Calculated properties

With r2SCAN, against HSE06's band edges, we obtain for Ir on Ta's site in Li5TaO5 in C2/m a donor ionisation energy (E$_{C}$ − E$_{D}$) of 3.54 eV, an acceptor ionization energy ΔE$_{A}$ from the valence band edge of 2.70 eV, a depth of the deepest CTL from the closest band edge of 2.67 eV, a peak emission energy E$_{em}$ of the defect of 1.75 eV and a classical capture barrier of 0.81 eV.
With r2SCAN+rVV10 with HSE06 band edges, we obtain for ZnSiAs$_{2}$(110) deposited on ZnGeAs$_{2}$(110) (remark: not checked against measurements) a valence band lineup (ZnSiAs$_{2}$ measured from ZnGeAs$_{2}$) of -0.26 eV and a conduction band lineup (ZnSiAs$_{2}$ measured from ZnGeAs$_{2}$) of 0.41 eV.
With PBEsol, we obtain for Sr2Li2CoO2S2 in I4/mmm (+0.75% uniaxial strain along [001]) a minimum optical phonon frequency ω$_{min}$ at the Γ point (imaginary modes negative) of 99.27 1/cm.
Calculations on GaAl4 in I4/mmm with r2SCAN yield a minimum Al–Al interatomic distance of 2.81 Å and a closest Ga–Al contact distance of 2.85 Å.
Calculations on SrRh$_{2}$SnAs in P4/nmm with r2SCAN yield a (ρλ)_max (worst transport axis) of 26.0 ×10⁻¹⁶ Ω m².
Calculations on La$_{3}$PdAl$_{3}$Si$_{2}$ in P-62m with r2SCAN (remark: metallic, and in good metals electrons carry most of the heat) yield a carrier thermal conductivity at 300 K according to the Wiedemann–Franz law of 6.0 W m⁻¹ K⁻¹, a B/G of 2.22, a speed of sound (longitudinal) of 4.75 km/s, a transverse speed of sound of 2.52 km/s, a mean acoustic wave velocity of 2.82 km/s, a characteristic Debye temperature Θ of 298 K and a minimum lattice thermal conductivity of 0.69 W m⁻¹ K⁻¹.
Calculations on SnO in Pca2$_{1}$ with r2SCAN+rVV10 yield a tin 5s occupation number per atom of 1.5, an occupied Sn 5s band centre relative to the VBM of -4.76 eV, a tin 5p occupation number per atom of 1.3, an occupied Sn 5p band centre relative to the VBM of -3.36 eV, an oxygen 2p occupation number per atom of 5.0 and an occupied O 2p band centre relative to the VBM of -4.12 eV.
With r2SCAN, we obtain for LiB$_{5}$O$_{7}$(OH)$_{2}$ in P2$_{1}$/c a stiffness matrix element C$_{11}$ of 48.6 GPa, a stiffness matrix element C$_{12}$ of 27.5 GPa, a stiffness matrix element C$_{13}$ of 36.7 GPa, a stiffness matrix element C$_{22}$ of 39.3 GPa, a stiffness matrix element C$_{23}$ of 5.6 GPa and a stiffness matrix element C$_{33}$ of 87.1 GPa.
With HSE06, we obtain for Ba$_{3}$Ag$_{2}$Si$_{2}$Te$_{8}$ in I-42d a computed minimum vertical gap between the valence and conduction bands of 1.49 eV.
Calculations on K$_{2}$PtS$_{2}$ in Immm with r2SCAN yield a formation enthalpy of -1.14 eV atom⁻¹.
Calculations on W on Ti's site in amorphous SrTiO3 (mean over sites) with HSE06 (remark: this method failed its lab check; a learned potential made the glass) yield an E(1+/2+) - E$_{VBM}$ of 3.27 eV, an E$_{CBM}$ - E(1+/2+) of 1.53 eV, an E(0/1+) - E$_{VBM}$ of 3.77 eV, an E$_{CBM}$ - E(0/1+) of 1.03 eV, an E(1-/0) - E$_{VBM}$ of 4.13 eV and an E$_{CBM}$ - E(1-/0) of 0.68 eV.
Calculations on LaCuZn in Pmma with r2SCAN yield a L* (CIELAB colour) of 84, an a* (CIELAB colour) of 0.00, a b* of 13 and a C* (CIELAB color) of 13.
Calculations on SrAl$_{2}$S$_{4}$ in Cccm with r2SCAN shifted to the HSE06 gap yield a lowest photon energy with direct absorption coefficient α$_{dir}$ ≥ 1 μm⁻¹ of 5.30 eV, a computed E$_{onset}$ − E$_{g}$ of 0.30 eV, a lowest photon energy with direct absorption coefficient α$_{dir}$ ≥ 10 μm⁻¹ of 5.88 eV, a direct contribution to the absorption coefficient at 589 nm of 0.00 per μm and a photovoltaic efficiency limit of a 0.5 μm film from direct optical transitions of 0.0 %.
Calculations on GdPd$_{3}$ in Pm-3m with r2SCAN0 yield a V/N of 17.3 Å³/atom. Measurements on it find a volume of 16.98 Å³/atom (diffraction).
With r2SCAN+rVV10, we obtain for Sc$_{2}$GaS in Cmcm a density ρ of 4.29 g/cm3, an energy relative to the most stable decomposition products of -22 meV per atom, an E$_{coh}$ of 5.08 eV atom⁻¹ and a DOS at E$_{F}$ of 0.42 per eV per atom.
With r2SCAN, we obtain for AlGa$_{3}$N$_{4}$ in Pm-3m a highest zone-center phonon frequency of the computed cell of 636.6 1/cm and a mixing energy relative to AlN and GaN in the Fm-3m structure of 29.47 meV per atom.
Calculations on C on O's site next to Y on Zr's site in monoclinic ZrO2 in P21/c with HSE06 (remark: C_O–Y_Zr(+5) may not be converged) yield an E(3+/5+) - E$_{VBM}$ of 2.53 eV and an E$_{CBM}$ - E(3+/5+) of 2.68 eV.
Calculations on Ca$_{3}$RuIn$_{3}$Sn$_{2}$ in P-62m with r2SCAN yield an electric field gradient V$_{zz}$ at Ca of 0.91 ×10²¹ V/m², a Ca-site field-gradient asymmetry parameter of 0.56, a magnitude of e²qQ/h at the Ca site of 0.894 MHz, a highest zero-field quadrupole resonance frequency of the Ca nuclei of 0.185 MHz, an electric field gradient V$_{zz}$ at Ru of 0.92 ×10²¹ V/m² and a Ru-site field-gradient asymmetry parameter of 0.02.
Calculations on V$_{\mathrm{S}}$ in skutterudite Co$_{2}$Ge$_{3}$S$_{3}$ (crystallographic site 18f, atomic coordinates (0.05, 0.45, 0.1)) with r2SCAN with HSE06 band edges (remark: further charges may be stable) yield an E(1-/0) - E$_{VBM}$ of 0.87 eV, an E$_{CBM}$ - E(1-/0) of 0.32 eV, an E(2-/1-) - E$_{VBM}$ of 1.03 eV and an E$_{CBM}$ - E(2-/1-) of 0.16 eV.
With PET-OMat-S+D3(BJ) (machine-learned potential), we obtain for In$_{6}$As$_{5}$Sb in Pmm2 a Θ$_{D}$ (elastic) of 220.3 K.
With r2SCAN, we obtain for Li$_{3}$TcH$_{6}$ in Pnnm a solar absorptivity of the opaque material of 69 %, a visible transmittance T$_{vis}$ at a film thickness of 10 nm of 76 %, a hyperbolic window width of 0.75 eV and an average interband ε₂ between 800 and 2500 nm of 8.8.
With r2SCAN+rVV10, we obtain for a CaMg$_{2}$N$_{2}$(0001)/CaZn$_{2}$P$_{2}$(0001) stack an ideal work of separation (W$_{sep}$) of 0.853 J m⁻², a minimum atom–atom distance between film and substrate of 2.04 Å and an interface dipole (ID) of -1.26 eV.
Calculations on InGaAs$_{2}$(112) [zincblende (110)] deposited on InGaP$_{2}$(112) [zincblende (110)], coincidence cell 2 with r2SCAN+rVV10 (remark: not checked against measurements) yield a valence band lineup (InGaAs$_{2}$ measured from InGaP$_{2}$) of 0.42 eV and a conduction band lineup (InGaAs$_{2}$ measured from InGaP$_{2}$) of -0.73 eV.
With r2SCAN, we obtain for the (100) Cs$_{2}$AgBiCl$_{6}$ surface in I4/m (t$_{film}$ = 3.8 Å) (remark: doubtful: it includes the strain energy of another functional's geometry) a surface energy σ of 0.31 J m⁻².